Calculated properties

Ta3AlB4 (Pmmm) was studied in r²SCAN, where its resistivity–mean free path product along the worst axis equals 19.2 ×10⁻¹⁶ Ω m². Within r2SCAN+U shifted to the HSE06 gap, RbFePaO4 (Imma) is found to have a photon energy at which the direct absorption coefficient reaches 1 μm⁻¹ of 3.87 eV, a computed onset–gap separation (E_onset − E_gap) of 0.28 eV, a photon energy at which the direct absorption coefficient reaches 10 μm⁻¹ of 4.34 eV, an absorption coefficient at 589 nm from direct transitions of 0.00 per μm and an ideal solar cell efficiency η (thickness L = 0.5 μm, direct absorption) of 0.3 %. Sr2Mg12In7 (P-3) was studied in r²SCAN, where its In 5s electron count per atom (filled states) equals 1.7, its indium 5s band centre (filled states only, Fermi level at zero) equals -5.63 eV, its In 5p electron count per atom (filled states) equals 3.6 and its indium 5p band centre (filled states only, Fermi level at zero) equals -1.85 eV. Within r²SCAN, CaMgPuN3 (P21/m) is found to have a Ca 3d partial density of states at the Fermi level per eV per Ca atom of 0.036, a Pu 6d partial density of states at the Fermi level per eV per Pu atom of 0.047, a Pu 5f partial density of states at the Fermi level per eV per Pu atom of 0.67 and a N 2p partial density of states at the Fermi level per eV per N atom of 0.083. CoRh6Ir (P4/mmm) was studied in r²SCAN, where its volume scaling exponent of the magnetic moment equals 0.88 and its hydrostatic bulk modulus equals 272 GPa. Within r2SCAN with HSE06 band edges, substitutional N on the O site in B2O3-II (8b position, fractional coordinates 0.21, 0.13, 0.35) (remark: further charges may be stable) is found to have a full width at half maximum of the emission band at 300 K for electron capture at charge 0 of 1.02 eV. As measured, ScB2 (P6/mmm) has a volume of 10.08 Å³/atom (diffraction). Within r²SCAN, AlB2-type ScB2 is found to have an atomic volume of 10.1 Å^3/atom. amorphous Sb35Se65 was studied in r2SCAN+rVV10 (remark: this method failed its lab check; its conductivities tend to be low), where its diffuson thermal conductivity (Allen-Feldman) at 300 K equals 0.168 W m-1 K-1 and its thermal diffusivity at 300 K equals 0.127 mm²/s. Within DFT-LDA, Na2SeO4 (Cmcm) is found to have a computed direct band gap of 3.381 eV. Cu2MgSnS4 (I-42m) was studied in r²SCAN, where its ρ_calc equals 4.01 g/cm³, its energy above the lowest-energy combination of other phases equals 19 meV per atom and its cohesive energy of the solid equals 3.80 eV/atom. Within r²SCAN, Na2Zn2O3 (P21/c) is found to have a modulus of rigidity (G) of 34.0 GPa, a Young's modulus of 89.5 GPa, a Poisson's ratio ν of 0.32, a ρ_calc of 4.20 g/cm³, a hydrostatic bulk modulus of 81.2 GPa and a Ranganathan–Ostoja-Starzewski anisotropy index of 0.27. CsBa2Ti2F11 (I-4m2) was studied in r2SCAN+U, where its Ti–F nearest-neighbor distance equals 1.96 Å, its Ba–F nearest-neighbor distance equals 2.78 Å and its Cs–F nearest-neighbor distance equals 3.15 Å. CuAgIn2 (Imm2) was studied in r²SCAN, where its mean Bader effective charge Q_B of Cu equals -0.20 e, its mean Bader effective charge Q_B of Ag equals -0.30 e and its mean Bader effective charge Q_B of In equals 0.25 e. C3H8AgN5S3 (C2/c) was studied in r2SCAN+rVV10, where its formation energy equals -0.18 eV/atom. Within r2SCAN+D3(BJ)-ATM, Sc3Cu2Zn (P4/mmm) (-0.5% [110] uniaxial strain) is found to have a N(E) within ~0.2 eV of E_F of 0.623 states/eV per atom, a strain-induced change in total energy of 0.134 meV per atom and a uniaxial tensile stress (negative in compression) of -0.647 GPa. Within r2SCAN and r2SCAN+rVV10, In3PS3 (Pmn21) (remark: signs depend on the cell's orientation) is found to have an ionic Pockels coefficient r51 of -4.87 pm/V, an ionic Pockels coefficient r13 of -0.04 pm/V, an ionic Pockels coefficient r23 of 0.15 pm/V, an ionic Pockels coefficient r42 of -0.06 pm/V and an ionic Pockels coefficient r33 of 0.36 pm/V.